Calculated properties

| Compound | Space group | Case | Method | Remark | Result | experimental value |
|---|---|---|---|---|---|---|
| triclinic Na₂YLiI₅Br | P1, triclinic | - | hybrid DFT (HSE06) | - | calculated direct band gap 4.559 eV | - |
| CaLaZnGe | F-43m | - | DFT (r2SCAN) | - | Ca-3d N(EF) per eV per Ca atom 0.64; La-5d N(EF) per eV per La atom 1.19; La-4f N(EF) per eV per La atom 0.22; Zn-3d N(EF) per eV per Zn atom 0.007; Ge-4s N(EF) per eV per Ge atom 0.047; Ge-4p N(EF) per eV per Ge atom 0.22 | - |
| tetragonal CuInSiTe₄ | I4̄, tetragonal | holes | HSE06 with spin–orbit coupling | - | largest ratio of power factor to scattering time at 300 K 7.9 ×10¹⁰ W/(m K² s); largest ratio of power factor to scattering time at 600 K 26 ×10¹⁰ W/(m K² s); largest ratio of power factor to scattering time at 900 K 43 ×10¹⁰ W/(m K² s) | - |
| monoclinic Ba₄Sr₂Te₃S₃ | Cm, monoclinic | - | PBEsol+D3(BJ) | - | calculated VBM–CBM gap 1.63 eV | - |
| monoclinic NbPd₁₅B₈ | Cm, monoclinic | - | DFT (r2SCAN) | - | modulus of elasticity in shear 42 GPa; Young's modulus 118 GPa | - |
| monoclinic La₇YO₁₂ | Pm, monoclinic | - | DFT (PBEsol) | - | median optical excitation energy 7.969 eV | - |
| monoclinic BiInS₃ | P2₁/m, monoclinic | -1.6% isotropic strain within the (010) plane | DFT (r2SCAN) | - | lattice parameter a 6.501 Å; unit cell dimension b 3.931 Å; ρ_calc 5.529 g/cm^3; mean distance to the closest neighbouring atom 2.630 Å; shortest center-to-vertex distance in the In coordination polyhedron 2.596 Å; distance from In to its farthest first-shell neighbor 2.713 Å | - |
| trigonal CuZnS₂ | P3m1, trigonal | - | r2SCAN, from the optical spectrum | - | ħω_p (Drude) 3.35 eV | - |
| a-InGaZnO₄ | - | interstitial carbon | hybrid DFT (HSE06) | this method failed its lab check; a learned potential made the glass; only 2 of 6 sites gave a value | standard deviation of the (+2/+1) trap level above EV among sites 0.41 eV; standard deviation of the (+1/0) trap level above EV among sites 0.11 eV; standard deviation of the (0/-1) trap level above EV among sites 0.07 eV | - |
| chalcopyrite CuBSe₂ | - | +1.5% axial strain in the [110] direction | DFT (PBEsol) | doubtful | average electronic part of the relative permittivity 9.936; zero-frequency electronic refractive index (directional average) 3.152 | - |
| tetragonal WIr | P4/mmm, tetragonal | - | DFT (PBEsol) | - | average volume per atom 14.8 Å3/atom | WIr (Pmma): volume 14.78 Å³/atom (diffraction) |
| orthorhombic MnB₄ | Pnnm, orthorhombic | - | hybrid DFT (HSE06) | - | magnetic moment 0.15 μB per atom | - |
| tetragonal PdCu₂Zn₃ | P4/mmm, tetragonal | - | DFT (r2SCAN) | - | plasma frequency ωp 8.03 eV; root-mean-square Fermi velocity 10.6 ×10⁵ m/s; ρλ 8.42 ×10⁻¹⁶ Ω m²; smallest principal plasma frequency 7.51 eV; maximum plasma frequency 8.27 eV; ρλ product along the best axis 7.78 ×10⁻¹⁶ Ω m² | - |
| LaYPtAu | Amm2 | - | DFT (r2SCAN) | - | real permittivity ε′ at 633 nm -2.7; Im(ε) at 633 nm 9.8 | - |
| orthorhombic La₂NpO₆ | Fddd, orthorhombic | - | DFT (r2SCAN) | - | E_form -3.49 eV/atom | - |
| MgZrAuAg | F-43m | - | TM | - | DOS near EF (about ±0.2 eV) 0.447 states/eV per atom; average Fermi velocity 4.886 10⁵ m/s | - |
| orthorhombic NH₄BH₄ | Pma2, orthorhombic | - | r2SCAN+rVV10 | - | average volume per atom 6.7 Å3/atom | - |
| tetragonal CuMg₂F₆ | P4₂/mnm, tetragonal | - | DFT (r2SCAN) | - | energy above the ground-state hull 25 meV per atom; cohesive energy per atom 4.54 eV/atom; ρ_calc 3.81 g/cm^3 | - |
| monoclinic TaVGe₂Si₂ | C2/m, monoclinic | - | DFT (PBEsol) | - | lowest zone-centre optic mode frequency (negative when imaginary) 148.6 cm-1; electron-phonon interaction constant lambda 0.252; conduction-electron mean free path at 300 K 11.45 nm | - |
| orthorhombic Ca₄Cu₃Ga | Pmm2, orthorhombic | - | DFT (r2SCAN) | - | width of the hyperbolic frequency range 0.00 eV; absorptive part ε2 of the interband dielectric function averaged from 800 to 2500 nm 31 | - |
| C12H8MoN2O4Zn | P21/m | - | r2SCAN+rVV10 | - | energy above the ground-state hull 165 meV per atom; cohesive energy per atom 5.41 eV/atom; ρ_calc 2.36 g/cm^3 | - |
| Ni5Ga3 on InAlP2(001) | - | - | DFT (r2SCAN) | - | energy per unit interface area 0.78 J/m^2 | - |
| tetragonal MnNb₂Rh₃ | P4/mmm, tetragonal | - | SevenNet-l3i5 (machine-learned potential) | not the ground state; doubtful: it relaxed to a cell whose proportions differ from the given one's by over 8% | bulk modulus 162 GPa | - |
| triclinic Ac₃PdO₆ | P1̄, triclinic | - | DFT (r2SCAN) | - | palladium 4d occupation number per atom 8.2; centroid of the occupied Pd 4d PDOS (E_VBM = 0) -2.76 eV; actinium 6d occupation number per atom 1.1; centroid of the occupied Ac 6d PDOS (E_VBM = 0) -2.36 eV; actinium 5f occupation number per atom 0.4; centroid of the occupied Ac 5f PDOS (E_VBM = 0) -1.76 eV | - |